DFT results

GaZn2CuTe4 [I-42m, no. 121] by r2SCAN+rVV10 => calculated minimum direct band gap 1.18 eV, calculated energy gap including spin-orbit interaction 0.98 eV
FeB-type HfSi by PBEsol+SOC => electron-phonon interaction constant λel-ph 0.13, proportion of the total e-ph coupling strength λ carried by the three lowest-lying branches 16 %, superconducting critical temperature Tc 0.00 K, anisotropic superconducting transition temperature 0.00 K, phonon-enhanced Sommerfeld coefficient 0.97 mJ/(K² mol of formula units), total density of states at EF (spin up + spin down) 0.18 per eV per atom
Pd7P3 [R-3, no. 148] by DFT (r2SCAN) => Bader volume averaged over Pd sites 15.5 Å³, Bader volume averaged over P sites 13.0 Å³
B2 CoZr [Pm-3m, no. 221], (100) surface, Zr-terminated, with Co beneath and, on the other side, Co-terminated, with Zr beneath by DFT (r2SCAN) => mean E_surf 2.39 J/m^2, mean tensile surface stress τ (in-plane average) 1.5 N/m
SnSTe (Te content 62.5%) [Pnma, no. 62], random solid solution by r2SCAN+rVV10 => average volume per atom 29.7 A^3/atom
CuBiS2 [Pnma, no. 62], F atom occupying a S lattice site, site 4c at 0.38 0.25 0.68 by r2SCAN+rVV10 with HSE06 band edges (remark: further charges may be stable) => ε(0/+) − Ev 1.28 eV, Ec − ε(0/+) 0.01 eV
I4/mmm Ca4P2O(001) on P42/mnm SnO2(100) by r2SCAN+rVV10 with HSE06 band edges => VBO (Ca4P2O relative to SnO2) 3.25 eV, CBO (Ca4P2O relative to SnO2) 2.43 eV
scheelite-type VEuO4 by DFT (r2SCAN) => net magnetic moment μ 1.00 μ_B/atom
ZrAg3NaSe4 [P-43m, no. 215] by PET-OMAD-S (machine-learned potential) => average volume per atom 26.9 A^3/atom
Ga2ZnSrSi [Imm2, no. 44] by DFT (r2SCAN) => EFG Vzz (Sr) 2.18 ×10²¹ V/m², EFG asymmetry parameter η at the Sr site 0.43, Sr quadrupolar coupling magnitude 16.1 MHz, position of the highest-frequency peak in the strontium NQR spectrum 2.64 MHz, EFG Vzz (Zn) -3.29 ×10²¹ V/m², EFG asymmetry parameter η at the Zn site 0.19
scandium trialuminide (111) coating on tungsten disilicide (110) by r2SCAN+rVV10 => interfacial cleavage energy 3.03 J/m^2, Wad (capped at 2γ_metal) 3.00 J/m^2, wetting angle θ 0 degrees, interlayer distance at the interface 2.19 angstrom
NbMo5 [Cmmm] by DFT (r2SCAN) => Nb 4d PDOS at EF (states/eV/Nb atom) 0.43, Mo 4d PDOS at EF (states/eV/Mo atom) 0.41
PdCoSi [P4/nmm, no. 129] by DFT (PBEsol) => average volume per atom 12.4 A^3/atom
diaspore (AlO2H) by r2SCAN, Reuss's bound at 300 K => incompressibility 146 GPa [measured: bulk modulus 145.3 GPa (ultrasonics by Haussühl)]
AlLa electrode on hafnium oxide by DFT (r2SCAN) (remark: a learned potential made the glass; this method failed a lab check: effective work function on HfO₂) => effective work function of the metal on the dielectric 3.25 eV
ScLa2Na3Se6 [C2/m, no. 12] by r2SCAN+rVV10 => average volume per atom 26.3 A^3/atom